{"compound": "tetragonal ordered Al0.5In0.5P", "space_group": "P-4m2, tetragonal", "method": "HSE06@PBE", "computed bandgap energy [eV]": 2.26, "experimental value": "Al0.5In0.5P (alloy, F-43m): smallest direct gap = 2.61 eV (film, 6e+17 carriers per cm³, p-type cladding layer in laser structure, photoreflectance)"}
{"compound": "antifluorite lithia", "system": "at 4 GPa", "method": "GW (G₀W₀@PBE)", "computed bandgap energy [eV]": 7.53, "experimental value": "Li2O (Fm-3m) at ambient pressure: band gap = 8.0 eV (single crystal)"}
{"compound": "Ba2HfO4", "space_group": "I4/mmm", "method": "r2SCAN+rVV10", "computed bandgap energy [eV]": 3.76}
{"compound": "Hg3UO6", "space_group": "R-3", "method": "r2SCAN+rVV10", "computed bandgap energy [eV]": 1.60}
{"compound": "Li2Si2O5", "space_group": "Ccc2", "method": "HSE06 hybrid DFT", "computed bandgap energy [eV]": 7.17}
{"compound": "WN2H", "space_group": "R3m", "method": "r2SCAN meta-GGA", "computed bandgap energy [eV]": 0.00}
{"compound": "cubic CsAu3TiS4", "space_group": "P-43m, cubic", "method": "HSE06 hybrid DFT", "computed bandgap energy [eV]": 0.98}
{"compound": "L12 LaPd3", "method": "DFT (PBE)", "computed bandgap energy [eV]": 0.00, "experimental value": "band gap = 0 eV (a metal, no gap)"}
{"compound": "LN-type zinc metatitanate", "method": "HSE06 hybrid DFT", "computed bandgap energy [eV]": 4.65, "experimental value": "ZnTiO3 (R-3): band gap = 3.1 eV"}
{"compound": "trigonal La2Au2GeIn", "space_group": "P3m1, trigonal", "system": "+2% uniaxial strain along [1-100]", "method": "revPBE+D3(BJ)", "computed bandgap energy [eV]": 0.00}
{"compound": "orthorhombic ordered Rb0.5Li0.5Cl", "space_group": "Cmcm, orthorhombic", "method": "HSE06 hybrid DFT", "computed bandgap energy [eV]": 6.55}
{"compound": "monoclinic ScZrTi2N5", "space_group": "Cm, monoclinic", "method": "r2SCAN meta-GGA", "computed bandgap energy [eV]": 1.53}
{"compound": "monoclinic TaSI2", "space_group": "C2/m, monoclinic", "method": "HSE06+D3", "computed bandgap energy [eV]": 1.20}
{"compound": "cubic NaTlCl2", "space_group": "Fd-3m, cubic", "method": "r2SCAN+rVV10", "computed bandgap energy [eV]": 3.17}
{"compound": "rhombohedral BaCaNI", "space_group": "R-3m, rhombohedral", "method": "HSE06 hybrid DFT", "computed bandgap energy [eV]": 2.23}
{"compound": "hexagonal vanadium arsenide", "space_group": "P63/mmc, hexagonal", "method": "r2SCAN+rVV10", "computed bandgap energy [eV]": 0.00, "experimental value": "VAs (Pnma): band gap = 0 eV (metallic, no gap)"}